Experimental results

CrSBr (Pmmn, Z = 2, single crystal, 294 K, single-crystal X-ray diffraction) was studied experimentally, and its unit-cell volume equals 132.9 Å³.

HgCr2O4 (cubic F, Fd-3m, Z = 8) was studied experimentally, and its unit-cell volume equals 647.2 Å³.

As measured, C4H4N3I (Cmce, Z = 8, 295 K, diffraction) is found to have a unit-cell volume of 1216 Å³.

CdAu2F8 (P4/mcc, Z = 2, diffraction) was studied experimentally, and its unit-cell volume equals 342.1 Å³.

As measured, CaZn5 (CaZn5 type, P6/mmm, 6 atoms per cell) is found to have a unit-cell volume of 106.5 Å³.

As measured, Nb2Co4O9 (P-3c1, 30 atoms per cell, diffraction) is found to have a unit-cell volume of 328.8 Å³.

As measured, Th2Cu (I4/mcm, Z = 4, diffraction) is found to have a unit-cell volume of 312 Å³.

As measured, C11H6S (P21, Z = 4, 293 K, diffraction) is found to have a unit-cell volume of 767.7 Å³.

As measured, CsReF6 (R-3, hexagonal axes, Z = 3, diffraction) is found to have a unit-cell volume of 434.7 Å³.

As measured, ZnH6C4N3F (I-42d, 120 atoms per cell, 293 K, diffraction) is found to have a unit-cell volume of 1172 Å³.

As measured, TeH14C4S2N2Cl2 (P-1, Z = 2, 183 K, diffraction) is found to have a unit-cell volume of 613.8 Å³.

CrSb (NiAs type, P63/mmc, 4 atoms per cell) was studied experimentally, and its unit-cell volume equals 81.39 Å³.